Simulation summary

| Crystal | Space group | Case | Theory | Remark | Result | measured |
|---|---|---|---|---|---|---|
| cadmium(II) telluride | - | complex of As on the Te site and Ga on the Cd site | HSE06 hybrid DFT | shallow levels aren't counted | only stable charge 0 e | - |
| rhombohedral YBiMg$_{2}$O$_{6}$ | No. 146 | - | r2SCAN meta-GGA | - | electron density of states mass 0.57 m_e; effective density of conduction states at 300 K 1.1e+19 per cm³; distance to the next conduction band 4.35 eV; hole mass 6.8 m_e; hole density of states mass 20 m_e; effective density of valence states at 300 K 2.3e+21 per cm³ | - |
| orthorhombic V$_{3}$CAs | No. 63 | - | r2SCAN meta-GGA | - | colour CIELAB (L*) 80; colour CIELAB (a*) 1; colour CIELAB (b*) 7; colour CIELAB (C*) 7 | - |
| CuBTe2 | I-42d | - | r2SCAN meta-GGA | - | magnetic moment 0.00 μB/atom | - |
| orthorhombic tellurium(VI) oxide | No. 63 | carriers: electrons | HSE06 hybrid DFT | - | least vertical distance from the electrons' band to the next, near its edge, in HSE06, up to 5 eV 2.16 eV | - |
| rhombohedral KNa$_{2}$SbF$_{6}$ | No. 146 | 121Sb Mössbauer spectroscopy | r2SCAN meta-GGA | - | isomer shift against InSb (Sb) -7.49 mm/s; quadrupole coupling (Sb) 10.28 mm/s; field gradient Vzz (Sb) -23.4 ×10²¹ V/m²; field gradient's asymmetry (Sb) 0.00 | - |
| trigonal BiRhTeO$_{6}$ | No. 163 | - | r2SCAN meta-GGA | - | mean Bader basin volume (Bi) 17.8 Å³; mean Bader basin volume (Rh) 11.9 Å³; mean Bader basin volume (Te) 8.9 Å³; mean Bader basin volume (O) 13.3 Å³ | - |
| monoclinic palladium(II) selenite | No. 11 | - | r²SCAN+rVV10 | - | volume 15.0 Å³/atom | volume = 15.14 Å³/atom (193 K, diffraction) |
| largely disordered Zr$_{3}$Ru/a-HfO$_{2}$ gate stack, with 7 O/nm² at the interface | - | - | r2SCAN meta-GGA | a learned potential made the glass | work function of the parted electrode 3.731 eV | - |
| triclinic Au$_{8}$SnSb$_{2}$ | No. 2 | - | r2SCAN meta-GGA | - | mean Bader basin volume (Au) 21.1 Å³; mean Bader basin volume (Sn) 18.2 Å³; mean Bader basin volume (Sb) 21.3 Å³ | - |
| orthorhombic Ba$_{2}$TbInSe$_{5}$ | No. 36 | - | r²SCAN+rVV10 | - | distance to the next valence band 0.01 eV | - |
| orthorhombic Ni$_{3}$O$_{4}$ | No. 65 | biaxially strained by +1.5% in the (001) plane | PBEsol+DMFT | - | largest lasting moment of a d shell in the paramagnet 1.839 μB; largest instantaneous moment of a d shell 1.887 μB | - |